DFT results

At the HSE06+D3 level, trigonal H2P2ZrO6 (#147) shows a mean atomic volume of 12.9 Å³ per atom. In the lab, H2P2ZrO6 (P-3m1) shows a volume of 12.89 Å³/atom (diffraction). According to Stillinger-Weber (force field), Zn5S3Se2 (R3m) (-2.25% uniaxial strain along [0001]) has a mean atomic volume of 20.9 Å³ per atom. At the r2SCAN+SOC level, hexagonal Hf4AuGeC2 (#187) (+1.5% biaxial strain in the (0001) plane) shows a mean atomic volume of 16.4 Å³ per atom. According to r2SCAN+U, CaCo2O4 (I41/a) has a mean atomic volume of 11.1 Å³ per atom. At the DFT-r2SCAN level, orthorhombic Ca3Pd4As4 (#47) shows a mean atomic volume of 20.1 Å³ per atom. According to r2SCAN+rVV10, tetragonal La8GeSb5 (#82) has a mean atomic volume of 32.0 Å³ per atom. At the SevenNet-0 (machine-learned potential) level, orthorhombic Cs2Ru4AsP3 (#38) shows a mean atomic volume of 23.7 Å³ per atom. According to DFT-r2SCAN, orthorhombic TiTaIrNi5 (#25) (-1% biaxial strain in the (010) plane) has a mean atomic volume of 12.1 Å³ per atom.